TiVRuSn (F-43m) / DFT (r2SCAN) / E_hull: 0.0 meV/atom / cohesive energy per atom: 5.22 eV/atom / density of states at the Fermi energy: 0.04 per eV per atom / unrenormalized Sommerfeld coefficient γ_0: 0.36 mJ/(mol K²) / ρ_calc: 8.31 g/cm^3 / ΔH_f (incl. SOC): -0.487 eV/atom
Sc3AgZn2 (P4/mmm) / DFT (r2SCAN) / E_hull: 0.0 meV/atom / cohesive energy per atom: 3.35 eV/atom / density of states at the Fermi energy: 0.71 per eV per atom / unrenormalized Sommerfeld coefficient γ_0: 10.08 mJ/(mol K²) / ρ_calc: 5.46 g/cm^3
BiAuCa (F-43m) / ab initio molecular dynamics (r2SCAN, at a learned potential's melting point) / melting enthalpy ΔH_m from first-principles molecular dynamics: 71.4 kJ/mol / relative volume change upon fusion: 4.7 % / volume of the solid at the calculated melting point from ab initio molecular dynamics: 29.23 Å³ per atom / melt density from ab initio molecular dynamics at the calculated melting temperature: 8.06 g/cm^3 / electronic density of states at the Fermi energy, N(E_F), in the molten state at the predicted melting temperature (ab initio MD): 0.38 per eV and atom
Hf2NiN (Cmcm) / DFT (r2SCAN) / E_hull: 74 meV/atom / cohesive energy per atom: 6.68 eV/atom / density of states at the Fermi energy: 0.44 per eV per atom / unrenormalized Sommerfeld coefficient γ_0: 4.16 mJ/(mol K²) / ρ_calc: 12.88 g/cm^3 / ΔH_f (incl. SOC): -1.143 eV/atom
Al3Ru2Mg (P4/mmm) / PBEsol+DMFT / electronic specific heat coefficient: 3.318 mJ/(mol K²)
Bi5In4Ba5 (P4nc) / r2SCAN+rVV10 / E_hull: 9 meV/atom / cohesive energy per atom: 3.31 eV/atom / density of states at the Fermi energy: 0.61 per eV per atom / unrenormalized Sommerfeld coefficient γ_0: 20.0 mJ/(mol K²) / ρ_calc: 7.15 g/cm^3 / ΔH_f (incl. SOC): -0.863 eV/atom [observed: Sommerfeld coefficient = 37.4 mJ/(mol K²) (from 3 to 7 K, from the normal state's heat capacity, on a single crystal)]
Al4In4Cu8Te15S (P1), temperature: 300 / PET-OMAD, anharmonic (SCPH), at 300 K, on a structure that the potential relaxed and DFT didn't / mean atomic volume at 300 K by SCPH with a machine-learned force field (MLFF): 27.91 Å³ per atom / vibrational entropy at 300 K from SCPH with a machine-learning potential: 1293 J/(mol K)
Ni15Fe4Ge (P4/mmm) / DFT (r2SCAN) / E_hull: 7 meV/atom / cohesive energy per atom: 4.76 eV/atom / density of states at the Fermi energy: 0.60 per eV per atom / unrenormalized Sommerfeld coefficient γ_0: 28.4 mJ/(mol K²) / ρ_calc: 8.96 g/cm^3
Sn2ZrSiO8 (Cmm2) / DFT-PBEsol / lowest optical phonon frequency at Γ (imaginary shown as negative): 102.4 cm^-1 / average high-frequency dielectric constant: 4.543 / α_V/3 (300 K): 3.576 ppm/°C / Grüneisen parameter at 300 K: 0.847 / isobaric heat capacity at 300 K: 218.5 J/(mol K) / standard entropy at 298.15 K: 195.6 J/(mol K)
a-In12As26Te62 / r2SCAN+rVV10 (remark: a learned potential made the glass) / phonon entropy at 300 K: 5.75 k_B per atom / zero-point energy: 19.6 meV/atom
Ir3Ru (Pm-3m) / PBEsol+DMFT / electronic specific heat coefficient: 9.688 mJ/(mol K²)
Ni4Mn (Immm) / DFT (r2SCAN) / E_hull: 74 meV/atom / cohesive energy per atom: 4.46 eV/atom / density of states at the Fermi energy: 0.69 per eV per atom / unrenormalized Sommerfeld coefficient γ_0: 8.15 mJ/(mol K²) / ρ_calc: 8.62 g/cm^3
CuPdFe (P21/m) / DFT (r2SCAN) / E_hull: 77 meV/atom / cohesive energy per atom: 4.26 eV/atom / density of states at the Fermi energy: 0.44 per eV per atom / unrenormalized Sommerfeld coefficient γ_0: 3.09 mJ/(mol K²) / ρ_calc: 9.63 g/cm^3
GaFe6Ge (P4/mmm) / DFT (r2SCAN) / C_v(50 K): 30.4 J/(mol K) / C_v(100 K): 103.2 J/(mol K) / C_v(200 K): 165.6 J/(mol K) / C_v(298 K): 183.2 J/(mol K) / C_v(600 K): 195.2 J/(mol K) / C_v(1000 K): 197.6 J/(mol K)
Zn2Rh2Si (P4/mbm) / DFT (r2SCAN) / E_hull: 107 meV/atom / cohesive energy per atom: 4.21 eV/atom / density of states at the Fermi energy: 0.40 per eV per atom / unrenormalized Sommerfeld coefficient γ_0: 4.75 mJ/(mol K²) / ρ_calc: 8.33 g/cm^3
AlCo3W2 (Cmmm) / PBEsol+DMFT / electronic specific heat coefficient: 13.356 mJ/(mol K²)